{"compound": "strontium gallium aluminum sulfide (Sr2GaAlS5)", "space_group": "Cmc21", "method": "r²SCAN", "ratio of bulk modulus to shear modulus": 1.88, "longitudinal speed of sound [km s⁻¹]": 5.02, "transverse acoustic velocity [km s⁻¹]": 2.80, "average elastic wave velocity vm [km s⁻¹]": 3.12, "θD [K]": 330, "minimum lattice thermal conductivity [W/(m K)]": 0.75}
{"compound": "RbGeCl5", "space_group": "Imm2", "method": "r²SCAN+rVV10", "computed direct band gap [eV]": 3.16}
{"compound": "Fe4NiRh5 intermetallic", "space_group": "P4/mmm", "method": "r²SCAN + SOC", "spin magnetisation [T]": 1.71}
{"compound": "magnesium zinc telluride (MgZn2Te3)", "space_group": "Cc", "method": "ensemble Monte Carlo (on r²SCAN's valleys corrected by HSE06)", "relative decrease in electron velocity between the peak-velocity field and twice that field [%]": 24, "peak drift velocity vp of electrons [10⁷ cm/s]": 1.36, "electric field to reach 90% of the maximum electron drift velocity [kV/cm]": 17, "electron mobility parallel to the electric field (Monte Carlo) [cm² V⁻¹ s⁻¹]": 860, "electron peak-velocity field [kV/cm]": 22, "mean electron energy ⟨E⟩ (F = 100 kV/cm) [eV]": 0.583}
{"compound": "RbGa3Se2O6F6", "space_group": "P63mc", "method": "r²SCAN", "Bader volume averaged over Rb sites [Å³]": 28.9, "Bader volume averaged over Ga sites [Å³]": 6.6, "Bader volume averaged over Se sites [Å³]": 16.1, "Bader volume averaged over O sites [Å³]": 15.2, "Bader volume averaged over F sites [Å³]": 14.2}
{"compound": "scheelite-type HfGeO4", "system": "(001) in-plane biaxial strain of +1.2%", "method": "r²SCAN", "V/N [Å³ per atom]": 10.5, "experimental value": "unstrained HfGeO4 (I41/a): volume 10.34 Å³/atom (diffraction)"}
{"compound": "monoclinic AgSbS2", "space_group": "C2/c", "system": "self-trapped electron", "method": "r²SCAN", "remark": "no self-trapped carrier was found", "trapping energy [eV]": 0.00}
{"compound": "Al3As2Sb", "space_group": "I-4m2", "system": "(110) in-plane biaxial strain of +1.5%", "method": "HSE", "computed direct gap Eg,dir [eV]": 1.754}